Computed values

At the r²SCAN level, ScNb2C2P [P63/mmc] shows a ρph(300 K) along the best-conducting direction (r2SCAN) of 26.12 micro-ohm cm, a resistivity anisotropy ρ_max/ρ_min (r2SCAN) of 1.22, a phonon-limited resistivity at 77 K from the Ziman formula (r2SCAN) of 2.22 micro-ohm cm, a temperature coefficient of resistivity (TCR) due to electron-phonon scattering at 300 K of 0.445 % per K, an electron transport lifetime τtr at 300 K (Drude model, r2SCAN) of 22.3 fs and an intraband plasma energy at the r2SCAN level of 2.81 eV.
At the r²SCAN level, Sr3OsO6 [P2_1/c] shows a D_calc of 6.22 g/cm^3, a decomposition energy (negative if stable) of 17 meV per atom and a cohesion energy of 5.49 eV per atom.
According to r2SCAN+U, Cs3Co2O5 [Cm] has a D_calc of 4.10 g/cm^3 and a decomposition energy (negative if stable) of 44 meV per atom.
Experiment gives unstrained RuO2 (P42/mnm) a volume of 10.46 Å³/atom (diffraction). According to SevenNet-0 (machine-learned potential), rutile-type RuO2 ([110] axis strained uniaxially by +1.5%) has a volume per atom of 10.9 Å³ per atom.
According to r2SCAN+rVV10, Tl4CuHgO4 [C2/c] has a volume per atom of 21.7 Å³ per atom.
According to r2SCAN+rVV10, SiSe2 [I-42d] has a m*_DOS,e of 1.42 mₑ, a lightest principal electron mass of 0.44 mₑ, a heaviest principal electron mass of 0.73 mₑ, an energy separation to the next conduction band at the CBM of 0.27 eV, a density of states effective mass of holes mdh of 2.87 mₑ and a lowest hole effective mass in any crystal direction of 1.04 mₑ.
At the r²SCAN level, Na2LiAs [P6_3/mmc] shows a D_calc of 2.47 g/cm^3, a decomposition energy (negative if stable) of -4 meV per atom and a cohesion energy of 2.30 eV per atom.
According to GGA-PBE, Pb3Lu2Te2O12 [P1] has a total magnetic moment per atom of 0.00 Bohr magnetons per atom.
At the r2SCAN+U level, AlMoO(PO4)2 [P4/ncc] shows a rigidity modulus of 35.2 GPa and a Young's modulus of 78 GPa.
According to r2SCAN+rVV10, BiIn2GaS6 [P21/m] has a D_calc of 4.99 g/cm^3, a decomposition energy (negative if stable) of -3 meV per atom and a cohesion energy of 3.65 eV per atom.
At the MACE-MPA-0 (machine-learned potential) level, CaZrNi6Si4 [P6/mmm] shows a GH of 80.73 GPa, a Hill-averaged Young's modulus of 201.9 GPa, an elastic stiffness constant C11 of 221.0 GPa, an elastic stiffness constant C12 of 70.80 GPa, an elastic stiffness constant C13 of 88.32 GPa and an elastic stiffness constant C33 of 292.3 GPa.
According to PBEsol+D3, beta-Li3Sb (ε = +1.6% along [110], all other strain components zero) (remark: doubtful) has an electron band mass of 0.36 mₑ.
According to r²SCAN, ZrCd2Al [Fm-3m] has a DOS within ~0.2 eV of EF of 0.805 states/eV per atom, an average Fermi velocity of 4.353 10⁵ m/s, a polarization-averaged intraband plasma energy of 5.407 eV and a direction-averaged ρλ of 9.232 10⁻¹⁶ Ω m².
At the r²SCAN level, Zn2ScNbO6 [R3] shows a potential well depth ΔE of the polar state of 14.9 meV per atom and a polarisation switching energy barrier Eb of 14.9 meV per atom.
According to r2SCAN+rVV10, LiHg2AlCl6 [P1] has a D_calc of 4.23 g/cm^3 and a cohesion energy of 2.93 eV per atom.
According to HSE, PbHf(BO3)2 [R-3] has a computed lowest direct bandgap of 5.77 eV.